Calculated properties

La2Rh3Ge4 [Cmcm]; a learned potential, quasi-harmonic to first order, at constant pressure, on a structure that the potential relaxed and DFT didn't; constant-pressure heat capacity at room temperature from a machine-learning potential 216.9 J/(mol K)
Zr5BeBi3 [#193]; a learned potential, quasi-harmonic to first order, at constant pressure, on a structure that the potential relaxed and DFT didn't; constant-pressure heat capacity at room temperature from a machine-learning potential 211.5 J/(mol K)
MoZn9 [#160]; a learned potential, quasi-harmonic to first order, at constant pressure, on a structure that the potential relaxed and DFT didn't; constant-pressure heat capacity at room temperature from a machine-learning potential 249 J/(mol K)
CsKTl2Pb2 [#99]; a learned potential, quasi-harmonic to first order, at constant pressure, on a structure that the potential relaxed and DFT didn't; constant-pressure heat capacity at room temperature from a machine-learning potential 153.0 J/(mol K)
Li2Ti3CuBi3 [#193]; a learned potential, quasi-harmonic to first order, at constant pressure, on a structure that the potential relaxed and DFT didn't; constant-pressure heat capacity at room temperature from a machine-learning potential 215.1 J/(mol K)
La3TiSb5 [P63/mcm]; a learned potential, quasi-harmonic to first order, at constant pressure, on a structure that the potential relaxed and DFT didn't; constant-pressure heat capacity at room temperature from a machine-learning potential 222.3 J/(mol K) [lab value: heat capacity 224 J/(mol K) (single crystal, 300 K, relaxation calorimetry)]
La4Rh3 [I-43d]; a learned potential, quasi-harmonic to first order, at constant pressure, on a structure that the potential relaxed and DFT didn't; constant-pressure heat capacity at room temperature from a machine-learning potential 174.3 J/(mol K)
Li4ZnP2 [#166]; a learned potential, quasi-harmonic to first order, at constant pressure, on a structure that the potential relaxed and DFT didn't; constant-pressure heat capacity at room temperature from a machine-learning potential 154.0 J/(mol K)
Tl2HgI4 [P21]; a learned potential, quasi-harmonic to first order, at constant pressure, on a structure that the potential relaxed and DFT didn't; constant-pressure heat capacity at room temperature from a machine-learning potential 181.3 J/(mol K)
CaNdAlO4 [I4mm]; PET-OMat, quasi-harmonic to first order, at constant pressure (on a structure that the potential relaxed and DFT didn't); constant-pressure heat capacity at room temperature from a machine-learning potential 142.1 J/(mol K)
HoGa2 [#74]; a learned potential, quasi-harmonic to first order, at constant pressure, on a structure that the potential relaxed and DFT didn't; constant-pressure heat capacity at room temperature from a machine-learning potential 73.8 J/(mol K)
NiCu3P2 [#224]; a learned potential, quasi-harmonic to first order, at constant pressure, on a structure that the potential relaxed and DFT didn't; constant-pressure heat capacity at room temperature from a machine-learning potential 141.6 J/(mol K)
CsLa2CuSe4 [#63]; a learned potential, quasi-harmonic to first order, at constant pressure, on a structure that the potential relaxed and DFT didn't; constant-pressure heat capacity at room temperature from a machine-learning potential 197.6 J/(mol K)
Ce2Ir2O7 [#227]; a learned potential, quasi-harmonic to first order, at constant pressure, on a structure that the potential relaxed and DFT didn't; constant-pressure heat capacity at room temperature from a machine-learning potential 221 J/(mol K)
HgCdP4N8 [#81]; PET-OMAD, quasi-harmonic to first order, at constant pressure (on a structure that the potential relaxed and DFT didn't); constant-pressure heat capacity at room temperature from a machine-learning potential 216 J/(mol K)
PrPdCd2Zn2 [Amm2]; a learned potential, quasi-harmonic to first order, at constant pressure, on a structure that the potential relaxed and DFT didn't; constant-pressure heat capacity at room temperature from a machine-learning potential 150.0 J/(mol K)
Y2CoCH2 [#71]; PET-OMat, quasi-harmonic to first order, at constant pressure (on a structure that the potential relaxed and DFT didn't); constant-pressure heat capacity at room temperature from a machine-learning potential 97.2 J/(mol K)
Cs2LiScBr6 [Fm-3m]; PET-OMAD, quasi-harmonic to first order, at constant pressure (on a structure that the potential relaxed and DFT didn't); constant-pressure heat capacity at room temperature from a machine-learning potential 260 J/(mol K)
RbCuTe [#194]; PET-OMAD, quasi-harmonic to first order, at constant pressure (on a structure that the potential relaxed and DFT didn't); constant-pressure heat capacity at room temperature from a machine-learning potential 74.7 J/(mol K)
Dy2Cu2As [#194]; PET-OMat, quasi-harmonic to first order, at constant pressure, on a structure that the potential relaxed and DFT didn't; constant-pressure heat capacity at room temperature from a machine-learning potential 121.0 J/(mol K)
Rb4I3Br [#221]; a learned potential, quasi-harmonic to first order, at constant pressure, on a structure that the potential relaxed and DFT didn't; constant-pressure heat capacity at room temperature from a machine-learning potential 206.4 J/(mol K)
Zr3Nb2Pb3As [#193]; a learned potential, quasi-harmonic to first order, at constant pressure, on a structure that the potential relaxed and DFT didn't; constant-pressure heat capacity at room temperature from a machine-learning potential 217.8 J/(mol K)
AlRuReO6 [#102]; PET-OMAD, quasi-harmonic to first order, at constant pressure (on a structure that the potential relaxed and DFT didn't); constant-pressure heat capacity at room temperature from a machine-learning potential 160.2 J/(mol K)
LuPdAs [#189]; a learned potential, quasi-harmonic to first order, at constant pressure, on a structure that the potential relaxed and DFT didn't; constant-pressure heat capacity at room temperature from a machine-learning potential 74.1 J/(mol K)
LaRu4Ir4Ga8 [I4/mmm]; a learned potential, quasi-harmonic to first order, at constant pressure, on a structure that the potential relaxed and DFT didn't; constant-pressure heat capacity at room temperature from a machine-learning potential 410 J/(mol K)
CsTi2OTe2 [P4/mmm]; a learned potential, quasi-harmonic to first order, at constant pressure, on a structure that the potential relaxed and DFT didn't; constant-pressure heat capacity at room temperature from a machine-learning potential 139.2 J/(mol K)
thenardite-type Cd2SiO4; a learned potential, quasi-harmonic to first order, at constant pressure, on a structure that the potential relaxed and DFT didn't; constant-pressure heat capacity at room temperature from a machine-learning potential 129.5 J/(mol K)
ScAl(BO3)2 [#148]; PET-OMAD, quasi-harmonic to first order, at constant pressure (on a structure that the potential relaxed and DFT didn't); constant-pressure heat capacity at room temperature from a machine-learning potential 154 J/(mol K)
Tb2Rh2In [#71]; a learned potential, quasi-harmonic to first order, at constant pressure, on a structure that the potential relaxed and DFT didn't; constant-pressure heat capacity at room temperature from a machine-learning potential 123.5 J/(mol K)
NaCu5S3 [P6322]; a learned potential, quasi-harmonic to first order, at constant pressure, on a structure that the potential relaxed and DFT didn't; constant-pressure heat capacity at room temperature from a machine-learning potential 215.1 J/(mol K)
Hf5Ga3H [P63/mcm]; a learned potential, quasi-harmonic to first order, at constant pressure, on a structure that the potential relaxed and DFT didn't; constant-pressure heat capacity at room temperature from a machine-learning potential 214.2 J/(mol K)
Ni3InAs [#187]; a learned potential, quasi-harmonic to first order, at constant pressure, on a structure that the potential relaxed and DFT didn't; constant-pressure heat capacity at room temperature from a machine-learning potential 121.5 J/(mol K)